How well do first-principles methods describe AlSb (F-43m)?

Cohesive energy: calculated: DFT (PBE) 3.24 eV/atom; RPA, on the r2SCAN+rVV10 structure 3.3 eV/atom; the RPA on formation and cohesion (on PBE's orbitals) 3.3 eV/atom; diffusion Monte Carlo on cohesion (with LDA's fixed nodes) 3.35 eV/atom; AFQMC 3.481 eV/atom; the RPA on formation and cohesion (on r2SCAN's orbitals) 3.3 eV/atom; r2SCAN+rVV10 3.51 eV/atom; the RPA on formation and cohesion (on PBEsol's orbitals) 3.24 eV/atom; diffusion Monte Carlo, on the r2SCAN+rVV10 structure 3.36 eV/atom; DFT (r2SCAN) 3.34 eV/atom; AFQMC, on the r2SCAN+rVV10 structure 3.49 eV/atom; AFQMC on cohesion (with the RPA's size correction) 3.487 eV/atom | experiment: 160 kcal/mol, or 3.47 eV per atom
Grüneisen parameter at 300 K: calculated: r2SCAN+rVV10, quasi-harmonic to first order 0.57; a learned potential, quasi-harmonic to first order, on a structure that the potential relaxed and DFT didn't 0.58; DFT-LDA 0.486; DFT (PBE) 0.586; first-order quasi-harmonic phonons in HSE06 (with r2SCAN's k-mesh correction) 0.55; r2SCAN+rVV10 0.57; PET-OMAD-S (machine-learned potential) 0.299; DFT (PBEsol) 0.495 | experiment: 0.6 (high-temperature value, thermal expansion)
Heat capacity at 300 K: calculated: r2SCAN+rVV10 45.4 J/(K mol AlSb); DFT (PBEsol) 45.64 J/(K mol AlSb); r2SCAN+rVV10, quasi-harmonic to first order, at constant pressure, with the electrons' part, if any 45.4 J/(K mol AlSb); a learned potential, quasi-harmonic to first order, at constant pressure, without any electrons' part, on a structure that the potential relaxed and DFT didn't 45.4 J/(K mol AlSb); DFT (PBE) 45.88 J/(K mol AlSb); PET-OMAD-S (machine-learned potential) 45.5 J/(K mol AlSb); DFT-LDA 45.5 J/(K mol AlSb); first-order quasi-harmonic phonons in HSE06 (with r2SCAN's k-mesh correction) 45.4 J/(K mol AlSb) | experiment: 10.92 cal/(mol K) (heat capacity, 273.15 K); 47 J/(mol K) (heat capacity, 298 K)
C12: calculated: hybrid DFT (HSE06) 40.5 GPa; r2SCAN+rVV10 42.4 GPa; DFT (r2SCAN) 40.73 GPa; LAK 36.1 GPa; vdW-DF3-opt2 38.1 GPa; PET-OMAD-S (machine-learned potential) 34 GPa; DFT-LDA 42.33 GPa; PET-MAD-S 1.6+D3(BJ) (machine-learned potential) 40.82 GPa; CHGNet 0.3.0+D3(BJ) (machine-learned potential) 54.01 GPa; PBE0 41.2 GPa; r2SCAN+D4 41.9 GPa; AM05 38.6 GPa; PBEsol+D3(BJ) 44.69 GPa; r2SCAN+rVV10 and r2SCAN 42.6 GPa | experiment: 44.27 GPa (single crystal, 300 K); 44.3 GPa (300 K); 43.41 GPa (zinc blende, 300 K)
Electronic dielectric constant: calculated: DFT (r2SCAN) 10.21; r2SCAN+rVV10 with independent particles and G0W0's gap, on the r2SCAN+rVV10 structure 9.6; DFT (PBE) 11.73; r2SCAN, on the r2SCAN+rVV10 structure 10.2; DFT (PBEsol) 11.91; r2SCAN+D4 10.22; DFT-LDA 11.8; r2SCAN+rVV10 10.1; PBE0 9.74; r2SCANh 9.68; r2SCAN with independent particles and G0W0's gap 9.57; revPBE 11.9; hybrid DFT (HSE06) 9.95; r2SCAN, on the r2SCAN+D4 structure 10.1 | experiment: 10.24 (cubic)
Band gap: calculated: mBJ 1.76 eV; HSE06, changed by as much as spin-orbit coupling changes the semilocal one, on the r2SCAN+rVV10 structure 1.56 eV; DFT (PBE) 1.23 eV; GW (G0W0@PBEsol) 1.67 eV; EV93 1.56 eV; r2SCAN, corrected for spin-orbit coupling 1.29 eV; HSEsol 1.70 eV; DFT-LDA 1.16 eV; GW (G0W0@PBE) 1.70 eV; HSE06@PBE 1.75 eV; PBE0 2.43 eV; B3LYP 2.40 eV; G0W0@r2SCAN, plus r2SCAN's shift by spin-orbit coupling, on the r2SCAN+rVV10 structure 1.78 eV; GW (G0W0@LDA) 1.58 eV | experiment: 1.65 eV (zincblende); 1.62 eV (zincblende)
Static dielectric constant: calculated: DFT-LDA 13.09; DFT (PBE) 13.4; DFT (r2SCAN) 11.53; r2SCANh 11; r2SCAN+D4 11.4; BLYP 13.9; HSEsol 11.3; r2SCAN and r2SCAN+rVV10 11.4; DFT (PBEsol) 13.25; B3LYP 11.5; hybrid DFT (HSE06) 11.3; r2SCAN+D3 11.4; HSE06+D3 10.9; PBE0 11 | experiment: 11.21 (cubic)
C44: calculated: DFT (r2SCAN) 41.06 GPa; PET-MAD-S 1.6+D3(BJ) (machine-learned potential) 35.04 GPa; DFT (PBEsol) 37.09 GPa; LAK 42.2 GPa; DFT-LDA 39.13 GPa; PET-OMAD-S (machine-learned potential) 37.71 GPa; BLYP 36.4 GPa; TPSS 37.56 GPa; PBE0 42.1 GPa; DFT (PBE) 36.59 GPa; r2SCAN+D4 41.7 GPa; hybrid DFT (HSE06) 41.27 GPa; optB86b-vdW 36.37 GPa; PBE+D4 37.85 GPa | experiment: 40.8 GPa; 41.55 GPa (sphalerite, 300 K, ultrasonic wave propagation); 40.76 GPa (zinc blende, 300 K)
Transverse speed of sound: calculated: MACE-MPA-0 (machine-learned potential) 2.461 km/s; DFT-LDA 2.646 km/s; r2SCAN+D3(BJ) 2.772 km/s; PBE+D4 2.63 km/s; PET-OMAD-S (machine-learned potential) 2.632 km/s; BEEF-vdW 2.68 km/s; BLYP 2.73 km/s; MACE-MPA-0+D3(BJ) (machine-learned potential) 2.441 km/s; SevenNet-l3i5 (machine-learned potential) 2 km/s; PET-OMAD-S+D3(BJ) (machine-learned potential) 2.626 km/s; PW91 2.667 km/s; TPSS 2.675 km/s; DFT (r2SCAN) 2.783 km/s; rev-vdW-DF2 2.65 km/s | experiment: 2.84 km/s
Volume: calculated: DFT (PBEsol) 29.22 Å³/atom; PET-OMat-S+D3(BJ) (machine-learned potential) 29.13 Å³/atom; MS2 29.43 Å³/atom; DFT (r2SCAN) 29.47 Å³/atom; SevenNet-l3i5 (machine-learned potential) 30.33 Å³/atom; CHGNet 0.3.0+D3(BJ) (machine-learned potential) 28.79 Å³/atom; PBEsol, at 300 K with vibrations, on the crystal relaxed again in that 29.35 Å³/atom; PBE0 29.33 Å³/atom; DFT-LDA 28.41 Å³/atom; SevenNet-l3i5+D3(BJ) (machine-learned potential) 29.21 Å³/atom; r2SCAN+rVV10 29.2 Å³/atom; AFQMC on the volume (with the RPA's size correction) 28.84 Å³/atom; DFT (PBE) 30.16 Å³/atom; PBE+D3(BJ) 29.17 Å³/atom | experiment: 28.86 Å³/atom (diffraction)